Computed values

LaScSbTe (#160) | r2SCAN+SOC | mean atomic volume: 29.9 Å³/atom
MgZn2SSe2 (P3m1) | PBEsol | mean atomic volume: 18.1 Å³/atom
RbCd₃Cl₇ (#12) | r2SCAN+rVV10 | mean atomic volume: 24.9 Å³/atom
BaSrAsI (#160) | r2SCAN+rVV10 | mean atomic volume: 38.2 Å³/atom
HfZr3Se4H8 (R3m) | PET-OMAD-S (machine-learned potential) | mean atomic volume: 11.8 Å³/atom
LuIrSe₂S (#62) | HSE06+D3 | mean atomic volume: 18.6 Å³/atom
Ca2CoCuO4 (Immm), Immm order with 100% unlike pairs | PBEsol | mean atomic volume: 11.9 Å³/atom
BaZn₂As₂ (#164), (0001)-plane biaxial strain: -2% | LDA | mean atomic volume: 22.2 Å³/atom [measured: unstrained BaZn2As2 (Pnma): volume 23.19 Å³/atom (diffraction)]
SiGe₃ (#44) | HSE06 | mean atomic volume: 22.1 Å³/atom
Co₂TaAl (#225) | r2SCAN | mean atomic volume: 12.9 Å³/atom
IrPS (Pmn21) | PET-OMat-S+D3(BJ) (machine-learned potential) | mean atomic volume: 15.4 Å³/atom
Hg₃TaSe₂F₆ (#12) | r2SCAN+rVV10 | mean atomic volume: 20.1 Å³/atom